crystal  symmetry  system  method  remark  result  measured
amorphous Ge$_{8}$In$_{5}$Se$_{87}$  -  -  r2SCAN+rVV10  a learned potential made the glass  density 4.346 g/cm³; Young's modulus 14.481 GPa; mean coordination 2.308; mean bond length 2.416 Å; formation energy -0.051 eV/atom  -
Fe4Ni  I4/m  double counting: fixed, bands: r2scan, kelvin: 300  r2SCAN+DMFT at 300 K with a fixed double counting  -  magnetic ions' share of the states at the poorer edge of the gap by DMFT, taken as 0 if there is no gap or a wide band sets it 0.00 %  -
RuCa2F8  C2/m  -  r²SCAN  -  largest spin moment within a sphere 1.13 μB  -
D019 Ti3In  P63/mmc  -  r²SCAN  -  electron phonon coupling lambda 0.31; three lowest branches share of lambda 19 %; superconducting temperature 0.00 K; superconducting temperature anisotropic 0.00 K; Sommerfeld coefficient with phonon enhancement 8.0 mJ/(K² mol of formula units); states of both spins at Fermi level 0.64 per eV per atom  -
Ag$_{2}$GaAsSe$_{4}$  I$\bar{4}$, No. 82  -  PBE0-1/3  -  calculated band gap 2.50 eV  -
Al$_{2}$Te$_{5}$  C2/m, No. 12  point defect Se$_{\mathrm{Te}}$, Wyckoff position 4i (0.18, 0, 0.61), at the chemical potential limit that most favours the defect  r2SCAN+rVV10 with HSE06 band edges  -  formation energy with Fermi level in mid gap 0.13 eV  -
C$_{20}$H$_{25}$NO$_{5}$  P1, No. 1  -  r2SCAN+rVV10  -  formation energy -0.19 eV per atom  -
YVO$_{4}$ (110) [I4$_{1}$/amd] with a Ca$_{2}$SnO$_{4}$ (101) [Pbam] overlayer  -  -  r2SCAN+rVV10  -  work of separation 1.24 J/m²; shortest distance across 2.19 Å; interface dipole -1.94 eV  -
wurtzite AlN  P63mc  Hf on Al's site  r²SCAN  -  transition level above valence band (+1/0) 4.33 eV; transition level above valence band (0/-1) 4.87 eV  -
Nb$_{2}$O$_{2}$F$_{3}$  C2/c, No. 15  -  r²SCAN  -  energy above hull 0.0 meV/atom; cohesive energy 6.06 eV/atom; density 5.05 g/cm³  -
SrCaGeS$_{4}$  P2$_{1}$/m, No. 11  -  r²SCAN  -  quadrupole coupling size (Ca) 1.95 MHz; highest NQR line (Ca) 0.387 MHz; field gradient Vzz (Ge) -1.38 ×10²¹ V/m²; field gradient's asymmetry (Ge) 0.28; quadrupole coupling size (Ge) 6.52 MHz; highest NQR line (Ge) 1.08 MHz  -
HfSeS  P3m1, No. 156  T/K = 300  r2SCAN+rVV10  -  lattice thermal conductivity within one 100 nm grain (a) 7.6 W/(m K); lattice thermal conductivity within one 100 nm grain (b) 7.6 W/(m K); lattice thermal conductivity within one 100 nm grain (c) 0.97 W/(m K)  -
Ti$_{2}$W  P$\bar{3}$m1, No. 164  -  r²SCAN  -  volume 16.3 Å³ per atom  -
Rb5Au3O2  Pbam  -  r2SCAN+rVV10  -  elastic constant (C11) 39.8 GPa; elastic constant (C12) 23.0 GPa; elastic constant (C13) 10.8 GPa; elastic constant (C22) 46.3 GPa; elastic constant (C23) 10.3 GPa; elastic constant (C33) 50.1 GPa  -
GaSe  P-6m2  -  r²SCAN  -  powder d 21.0 pm/V; largest d with pump and harmonic polarised alike 30.5 pm/V; Miller ratio 0.105 pm/V  -
NiRuZnGe  F-43m  -  r²SCAN  -  permittivity at 633 nm (ε1) -2.0; permittivity at 633 nm (ε2) 20  -
RbPbNbO$_{4}$  P2$_{1}$/m, No. 11  -  r2SCAN shifted to the HSE06 gap  -  refractive index at long wavelengths 1.83; electronic permittivity 3.33; refractive index at 589 nm 1.87; birefringence at long wavelengths 0.069; birefringence at 589 nm 0.078; Abbe number 28  -
zinc blende gallium arsenide  -  interstitial Cr (Cr$_{\mathrm{i}}$) diffusion, q=+1, unpaired electrons: 5  r²SCAN  -  migration barrier (in all three dimensions) 0.46 eV  -
RbAg$_{2}$Br$_{6}$  C2/m, No. 12  -  r2SCAN+rVV10  -  mean Bader charge (Rb) 0.84 e; mean Bader charge (Ag) 0.56 e; mean Bader charge (Br) -0.33 e  -
ZnBeS2  P-4m2  electrons  r2SCAN+SOC  -  Seebeck coefficient at 300 K (doping 1e+18 per cm³) -466 μV/K; Seebeck coefficient at 300 K (doping 1e+19 per cm³) -273 μV/K; Seebeck coefficient at 300 K (doping 1e+20 per cm³) -115 μV/K; Seebeck coefficient at 300 K (doping 1e+21 per cm³) -36 μV/K  -
MgAlO(PO4)  P21/c  electrons  r2SCAN+SOC  -  Seebeck coefficient at 300 K (doping 1e+18 per cm³) -401 μV/K; Seebeck coefficient at 300 K (doping 1e+19 per cm³) -211 μV/K; Seebeck coefficient at 300 K (doping 1e+20 per cm³) -66 μV/K  -
MnFe3Co  I4mm  -  GGA-PBEsol  doubtful: the cells may be in different spin or electronic states, so their differences needn't come from the stated change  volume 10.9 Å³ per atom  -
carbon dioxide  P4$_{2}$/mnm, No. 136  -  r2SCAN+D3(BJ)  without LO-TO splitting  highest zone-center phonon frequency 2371 cm⁻¹  CO2 (alpha-CO2 (cubic), Pa-3): highest zone-centre phonon = 2344 cm⁻¹ (film, 65 K, infrared transmission spectroscopy)
BiCrNbO$_{6}$  Cmm2, No. 35  -  r2SCAN+U  -  electron mass (along a) 0.79 m_e; electron mass (along b) 0.82 m_e; electron mass (along c) 1.2 m_e  -